Computed values

the Sr-Co-Ga compound SrCo2Ga2 (space group Fddd) was studied in DFT-r2SCAN, where its hull distance equals 215 meV/atom, its atomisation energy per atom equals 3.53 eV/atom, its D(EF) equals 0.24 per eV per atom, its unrenormalised electronic heat capacity coefficient equals 2.90 mJ/(mol K²) and its volumetric mass density equals 6.12 g/cc.
Within DFT-r2SCAN, the La-Cu-In compound LaCu2In5 (space group Immm) is found to have a hull distance of 48 meV/atom, an atomisation energy per atom of 3.25 eV/atom, a D(EF) of 0.29 per eV per atom, an unrenormalised electronic heat capacity coefficient of 5.44 mJ/(mol K²) and a volumetric mass density of 7.81 g/cc.
amorphous (Ta2O5)0.709(HfO2)0.188(TiO2)0.103 was studied in r²SCAN+rVV10 (remark: a learned potential made the glass), where its vibrational entropy S_vib at 300 K equals 2.44 k_B per atom and its ZPE equals 71.7 meV/atom.
the Co-Pb compound CoPb (space group P4/nmm) was studied in PET-OMat, harmonic, at constant volume, on a structure that the potential relaxed and DFT didn't, where its MLIP harmonic CV(298 K) equals 48.0 J/(mol K).
the Rh-Pt-Au compound Rh2Pt9Au (space group P4/mmm) was studied in DFT-r2SCAN, where its hull distance equals 28 meV/atom, its atomisation energy per atom equals 5.44 eV/atom, its D(EF) equals 1.15 per eV per atom, its unrenormalised electronic heat capacity coefficient equals 32.4 mJ/(mol K²), its volumetric mass density equals 19.53 g/cc and its formation energy with SOC equals 0.005 eV/atom.
MgCdTe2 (space group I-42d) was studied in r²SCAN+rVV10, where its vibrational entropy at 50 K equals 34.8 J/(mol K), its vibrational entropy at 100 K equals 76.0 J/(mol K), its vibrational entropy at 200 K equals 133.2 J/(mol K), its vibrational entropy at 298 K equals 170.8 J/(mol K), its vibrational entropy at 600 K equals 238.8 J/(mol K) and its vibrational entropy at 1000 K equals 289.2 J/(mol K).
Within DFT-r2SCAN, the Sr-Zn-Ga compound Sr3Zn3Ga8 (space group Immm) is found to have a hull distance of 81 meV/atom, an atomisation energy per atom of 2.70 eV/atom, a D(EF) of 0.24 per eV per atom, an unrenormalised electronic heat capacity coefficient of 7.8 mJ/(mol K²) and a volumetric mass density of 5.90 g/cc.
magnesium zirconium oxide (Mg2ZrO4) (space group C2/m) was studied in DFT-r2SCAN, where its vibrational entropy at 50 K equals 4.2 J/(mol K), its vibrational entropy at 100 K equals 21.7 J/(mol K), its vibrational entropy at 200 K equals 69.3 J/(mol K), its vibrational entropy at 298 K equals 115.5 J/(mol K), its vibrational entropy at 600 K equals 218.4 J/(mol K) and its vibrational entropy at 1000 K equals 303.1 J/(mol K).
Within DFT-r2SCAN, Y2Pd3Pt3 (space group Pmmm) is found to have a hull distance of 0.0 meV/atom, an atomisation energy per atom of 5.68 eV/atom, a D(EF) of 0.53 per eV per atom, an unrenormalised electronic heat capacity coefficient of 9.92 mJ/(mol K²), a volumetric mass density of 13.07 g/cc and a formation energy with SOC of -0.952 eV/atom.
Within DFT-PBEsol, scandium aluminum niobium oxide (ScAlNb2O8) (space group P2) is found to have a mean high-frequency relative permittivity of 5.297, a mean coefficient of linear thermal expansion at T = 300 K of 4.608 ×10⁻⁶ K⁻¹, a Grüneisen constant γ at 300 K of 0.952, a Cp(300 K) of 220.3 J/(mol K), a S_298.15 of 191.2 J/(mol K) and a direction-averaged n(0) of 2.301.
Within PBEsol+DMFT, calcium rhodium aluminum oxide (Ca2RhAlO6) (space group C2/m) is found to have a Sommerfeld parameter γ of 39.29 mJ/(mol K²).
Within DFT-r2SCAN, nickel palladium silicide (Ni7PdSi8) (space group P-1) is found to have a hull distance of 21 meV/atom, an atomisation energy per atom of 5.09 eV/atom, a D(EF) of 0.27 per eV per atom, an unrenormalised electronic heat capacity coefficient of 10.1 mJ/(mol K²) and a volumetric mass density of 6.27 g/cc.
In experiments on YNiGe3 (Cmmm), the Sommerfeld coefficient is 3.6 mJ/(mol K²) (from the heat capacity, on a single crystal). YNiGe3 (space group Cmmm) was studied in DFT-r2SCAN, where its SC gap equals 0.067 meV, its superconducting London penetration depth equals 57 nm, its ξ equals 1500 nm, its electronic specific heat coefficient γ including electron-phonon enhancement equals 4.1 mJ/(K² mol of formula units), its DOS at EF summed over both spin channels equals 0.24 per eV per atom and its plasma energy ħω_p equals 4.2 eV.
Within r²SCAN+rVV10, yttrium magnesium selenide (Y2MgSe4) (space group Fd-3m) is found to have a Cv(50 K) of 58.1 J/(mol K), a Cv(100 K) of 118.3 J/(mol K), a Cv(200 K) of 156.1 J/(mol K), a Cv(298 K) of 165.9 J/(mol K), a Cv(600 K) of 172.2 J/(mol K) and a Cv(1000 K) of 173.6 J/(mol K).
Within PET-OMAD-S (machine-learned potential), the V-Rh compound VRh (space group Cmmm) is found to have a lowest zone-centre optic mode frequency (negative when imaginary) of 130.8 cm^-1, a mean coefficient of linear thermal expansion at T = 300 K of 8.368 ×10⁻⁶ K⁻¹, a Grüneisen constant γ at 300 K of 2.059, a Cp(300 K) of 46.98 J/(mol K) and a S_298.15 of 58.22 J/(mol K).
Within DFT-r2SCAN, PaPu2ZrN4 (space group P2/m) is found to have a hull distance of 5 meV/atom, an atomisation energy per atom of 6.50 eV/atom, a D(EF) of 0.33 per eV per atom, an unrenormalised electronic heat capacity coefficient of 6.16 mJ/(mol K²), a volumetric mass density of 12.5 g/cc and a formation energy with SOC of -1.793 eV/atom.